DFT results

| Formula | Symmetry | Case | measured | Method | Remark | Result |
|---|---|---|---|---|---|---|
| Imm2 Cu2GeTe3(101) on Fd-3m Ge(111) | - | - | - | r2SCAN+rVV10 | - | smallest cross-interface atomic separation 2.32 Å; interface dipole -0.86 eV |
| Ir2Co2RhAl5 | C2/m | - | - | r2SCAN meta-GGA | - | DOS near E_F (about ±0.2 eV) 0.398 states/eV per atom |
| SrS3 | Aea2 | P_S defect, 4a position with (x, y, z) = (0, 0, 0.46) | - | DD-RSH-CAM | - | donor level (+/0) above E_v 0.18 eV; donor ionization energy (+/0) 2.49 eV; acceptor ionization energy (0/-) 1.44 eV; acceptor level (0/-) below E_c 1.23 eV |
| CdLiNaO2 | P3m1 | ε_biax = +3% in the (11-20) plane, all other strains zero | - | r2SCAN meta-GGA | - | minimum optical phonon frequency ω_min at the Γ point (imaginary modes negative) 112.5 cm-1; average ε_∞ 3.911; orientationally averaged refractive index in the long-wavelength limit 1.978 |
| ZrScP | P4/nmm | - | - | MACE-MPA-0 (machine-learned potential) | - | Hill-averaged shear modulus G_H 56.46 GPa; E_VRH 144.5 GPa; elastic constant C11 149.8 GPa; elastic constant C12 96.24 GPa; elastic constant C13 66.29 GPa; elastic constant C33 232.8 GPa |
| PtNiZr4 | I422 | - | - | r2SCAN meta-GGA | - | closest Ni–Pt contact distance 2.66 Å; closest Zr–Pt contact distance 2.81 Å |
| CuBa | Pnma | - | - | r2SCAN meta-GGA | - | magnitude of the Cu quadrupole coupling constant 24.2 MHz; highest-frequency Cu NQR line 13.2 MHz |
| Sc2TiNi2 | Immm | - | - | r2SCAN meta-GGA | - | DOS(E_F) 0.94 per eV per atom |
| elpasolite ScKCs2Cl6 | Fm-3m | - | - | r2SCAN+rVV10 shifted to the HSE06 gap | - | direct absorption onset at α = 10 μm⁻¹ 6.02 eV; α_direct at λ = 589 nm 0.00 per μm; photovoltaic efficiency limit of a 0.5 μm film from direct optical transitions 0.0 % |
| TiCuPSe5 | P-1 | Ti_Cu defect, 2i site at (0.04, 0.35, 0.37), under the growth conditions most favorable for the defect | - | r2SCAN+rVV10 with HSE06 band edges | further charges may be stable | defect formation energy ΔH_D,q (q = +3, E_F = E_V) 1.88 eV; defect formation energy ΔH_D,q (q = +2, E_F = E_V) 1.59 eV; defect formation energy ΔH_D,q (q = +1, E_F = E_V) 1.60 eV |
| LaYAuZn | F-43m | neutral La-on-Au antisite, 32-atom cell | - | r2SCAN meta-GGA | - | DOS near E_F (about ±0.4 eV) 0.828 states/eV per atom |
| Sc4GaGeC2 | P-6m2 | - | - | r2SCAN meta-GGA | - | occupied Ge 4s band centre relative to E_F -7.86 eV; Ge 4p electron count per atom (filled states) 2.9; occupied Ge 4p band centre relative to E_F -1.93 eV; C 2p electron count per atom (filled states) 3.5; occupied C 2p band centre relative to E_F -1.77 eV |
| ordered MgScMo0.5W0.5O4 | C2/m | - | - | HSE06 hybrid DFT | not the ground state; doubtful: a reported test of magnetic order or of stability may not show what is said of it | magnetic moment per atom 0.00 Bohr magnetons per atom |
| ordered CaCuAs0.5Sb0.5 | Ama2 | - | - | r2SCAN meta-GGA | - | enthalpy of formation -0.85 eV/atom |
| Cs3V4O14Te2Cl | Pnnm | - | - | r2SCAN+U | - | tellurium electric field gradient (V_zz) -47.4 ×10²¹ V/m²; η_Q(Te) 0.46; chlorine electric field gradient (V_zz) -2.92 ×10²¹ V/m²; η_Q(Cl) 0.34; magnitude of the Cl quadrupole coupling constant 5.76 MHz; highest-frequency Cl NQR line 2.94 MHz |
| Y3GaN | Pm-3m | - | - | r2SCAN meta-GGA | - | crystal density 5.48 g/cm^3; decomposition energy ΔE_d (compound minus competing phases) -15 meV/atom; atomization energy per atom 5.12 eV/atom; density of states at the Fermi level 0.37 per eV per atom |
| Sr3Ru2Sn7 | Cmmm | - | - | r2SCAN meta-GGA | - | volume per atom 26.7 A^3/atom |
| LuFeGe2 | Cmcm | - | - | MACE-MPA-0 (machine-learned potential) | - | volume per atom 18.0 A^3/atom |
| PdCo2CrN | P4/mmm | - | - | LAK | - | DOS near E_F (about ±0.2 eV) 0.568 states/eV per atom; spin polarisation of the electronic states near the Fermi level 12.19 %; maximum local spin moment 3.172 Bohr magnetons |
| ReTlLiCl6 | P-31c | - | - | r2SCAN+rVV10 shifted to the HSE06 gap | - | ordinary-ray index of refraction at a wavelength of 589 nm 2.00; index of refraction along c at a wavelength of 589 nm 2.05 |
| Rh2MgCaN2 | P4/mmm | - | - | PET-OMAD-S (machine-learned potential) | - | enthalpy of formation -0.43 eV/atom |
| ZnBa2S3 | Pnma | ε_biax = +1.6% in the (001) plane | unstrained ZnBa2S3 (Pnma): band gap 3.18 eV (powder, optical absorption spectrum) | optB88-vdW | - | calculated band gap 1.99 eV |
| In5ScY4 | P4/mmm | - | - | r2SCAN meta-GGA | - | orbital-resolved DOS at E_F for Y 4d (eV⁻¹ per Y atom) 0.64; orbital-resolved DOS at E_F for Sc 3d (eV⁻¹ per Sc atom) 0.77; orbital-resolved DOS at E_F for In 5s (eV⁻¹ per In atom) 0.052; orbital-resolved DOS at E_F for In 5p (eV⁻¹ per In atom) 0.16 |
| AlGa5P4Sb2 | Pmm2 | ε_biax = +1.5% in the (001) plane | - | r2SCAN meta-GGA | without LO-TO splitting | highest-frequency Γ mode without LO–TO splitting 403 cm-1 |
| CuBa2TeO6 | I4/mmm | - | - | r2SCAN meta-GGA | - | Te 5p electron count per atom (filled states) 1.2; band center ε_5p − E_VBM of occupied Te states -5.61 eV; O 2p electron count per atom (filled states) 5.2; band center ε_2p − E_VBM of occupied O states -2.32 eV |
| Bi2Te2Se(0001) deposited on Sb2S3(100) | - | - | - | r2SCAN+rVV10 with HSE06 band edges | - | conduction band offset ΔE_c (positive if lower in Sb2S3) -1.25 eV |
| Ga6Pd4Sr | P-6m2 | - | - | r2SCAN meta-GGA | - | enthalpy of formation -0.61 eV/atom |
| BiSrO3 | R3 | - | - | r2SCAN+D3(BJ)-ATM | - | static ε_r 18.6 |
| Zr2Se2S | C2/c | - | - | r2SCAN meta-GGA | - | orbital-resolved DOS at E_F for Zr 4d (eV⁻¹ per Zr atom) 0.97; orbital-resolved DOS at E_F for Se 4p (eV⁻¹ per Se atom) 0.18; orbital-resolved DOS at E_F for S 3p (eV⁻¹ per S atom) 0.092 |
| ordered Hf0.75Ti0.25Se1.75Te0.25 | P3m1 | at the lattice parameters of Hf3ZrSe7Te | - | rev-vdW-DF2 | - | DOS near E_F (about ±0.4 eV) 0.240 states/eV per atom |
| Ga2Sc2La2O | I4/mmm | temperature: 300, mass of: La, mass: 87.6 | - | Boltzmann equation in r2SCAN, with La's mass set to 87.6 | - | average frequency-normalised phonon broadening at 300 K from Boltzmann transport in r2SCAN with a modified mass for one element 0.84 %; relative coherence contribution to the lattice thermal conductivity at 300 K (BTE, r2SCAN, one element's mass changed) 0.85 %; Γ_4ph/Γ_total of heat-carrying phonons at 300 K (r2SCAN, BTE, mass of one element changed) 6.6 %; phonon MFP at 50% κ_L accumulation at 300 K from the r2SCAN BTE with the atomic mass of one element modified 52.1 nm |
| Bi2PtZr3Hf3 | P-62m | - | - | r2SCAN meta-GGA | metallic, and in good metals electrons carry most of the heat | ratio of bulk modulus to shear modulus 1.92; longitudinal wave speed c_L 4.19 km/s; transverse elastic wave velocity v_t 2.32 km/s; mean sound speed 2.59 km/s; T_Debye 274 K; minimum phonon thermal conductivity 0.62 W m⁻¹ K⁻¹ |